Simulation summary

| compound | symmetry | system | experiment | method | remark | result |
|---|---|---|---|---|---|---|
| RbCr2F6 | Imma, No. 74 | - | - | r²SCAN+U | - | density 3.61 g/cm³ |
| KEu2Ta3O10 | P4/mmm, No. 123 | - | - | DFT-r2SCAN | - | density 7.46 g/cm³; energy above competing phases 33 meV/atom; cohesive energy 6.73 eV/atom; states at Fermi level 0.37 per eV per atom |
| Al2(CN2)3 | Cmmm | - | - | DFT-PBE | - | computed least direct gap 2.73 eV |
| ZrTi2AuN | P4/mmm, No. 123 | - | - | DFT-r2SCAN | - | computed band gap 0.00 eV |
| BaSn2 | P63mc | - | BaSn2 (P-3m1): volume 34.65 Å³/atom (293 K, diffraction) | DFT-r2SCAN | - | volume 37.8 Å³/atom |
| LiBC (lithium borocarbide) | P63/mmc, No. 194 | - | - | DFT-r2SCAN | - | density 2.17 g/cm³; cohesive energy 5.58 eV/atom |
| Ga2NP | R3m, No. 160 | on the lattice of Al2NP | - | DFT-PBE | - | density of states within about 0.2 eV of the Fermi level 0.078 states/eV per atom |
| MgAg | R-3m, No. 166 | neutral point defect C(i), 32-atom cell, Mg-rich | - | PET-OMAD-S (machine-learned potential) | - | defect formation energy 2.64 eV |
| Li2CoMnO4 | P2/m, No. 10 | double counting: following, kelvin: 600 | - | PBEsol+DMFT at 600 K, paramagnetic | - | gap of the paramagnet by DMFT 2.1 eV; paramagnet's largest lasting local moment along one axis by DMFT 3.0 μB; largest instantaneous local moment along one axis by DMFT 3.12 μB |
| ordered Sn0.5Si0.5C | P3m1, No. 156 | - | - | DFT (LDA) | - | mean electron mass 0.35 m_e |
| NaBC2O6 | C2, No. 5 | - | - | DFT-r2SCAN | - | density 2.19 g/cm³; energy above competing phases 5 meV/atom; cohesive energy 5.77 eV/atom |
| Al3P2Sb | I-4m2 | - | - | DFT-PBEsol | - | volume 23.1 Å³/atom |
| SrC6H | R3m, No. 160 | - | - | r²SCAN+rVV10 | - | share of sunlight that a flat surface absorbs 51 %; reflectance at 633 nm 45 % |
| stangersite (SnGeS3) | - | - | density 3.879 g/cm³ (monoclinic, calculated from X-ray cell) | DFT-PBE | - | density 3.37 g/cm³; energy above competing phases -8 meV/atom; cohesive energy 3.61 eV/atom |
| Pb2Ti7SnO20 (010) | Cmm2, No. 35 | against: ZnO | - | r²SCAN+rVV10 | - | surface semilocal ionisation energy 7.45 eV; surface semilocal electron affinity 5.89 eV |
| SrMnBr4 | P2/m, No. 10 | - | - | r²SCAN+U+rVV10 | - | energy of formation -1.77 eV/atom |
| TaWMo2 | Fm-3m, No. 225 | - | - | DFT (LDA) | doubtful | mean Fermi velocity 7.252 10⁵ m/s |
| K3Mg2Ti2F13 | I4/mmm, No. 139 | - | - | r²SCAN+U | - | net moment 0.00 μB/atom |
| ε-FeSi | P213 | at 16 GPa | FeSi (cubic, P213) at ambient pressure: band gap 0.06 eV (approximate, below 100 K; gap closes at higher temperature) | PBE0 | doubtful | computed band gap 1.83 eV |
| Li7N2F | Cmmm | - | - | r²SCANh | - | volume 10.2 Å³/atom |
| vacancy-ordered double perovskite cesium hexachlorotitanate | - | +0.8% biaxial strain in the (001) plane | - | DFT-PBEsol | - | energy relative to the unstrained cell 0.083 meV/atom; mean in-plane stress, positive in tension 0.140 GPa |
| wurtzite-derived BeCN2 | - | - | - | DD-r²SCANH | - | computed band gap 7.76 eV |
| hexagonal close-packed rhenium | - | - | resistivity 17.5 μΩ cm (single crystal, in the basal plane, 275 K), resistivity 17.63 μΩ cm (hcp, single crystal, along c, 300 K), electron–phonon coupling constant 0.46 (by McMillan's formula) | DFT-PBEsol | - | lowest optical phonon at the zone centre (negative if imaginary) 91.80 cm⁻¹; resistivity from phonons at 300 K (in the basal plane) 14.23 μΩ cm; resistivity from phonons at 300 K (along c) 10.04 μΩ cm; electron-phonon coupling constant λ 0.675; electrons' mean free path at 300 K 5.516 nm |
| ZrNbCN | P3m1, No. 156 | - | - | DFT-PBEsol | without LO-TO splitting | top optical phonon 710 cm-1 |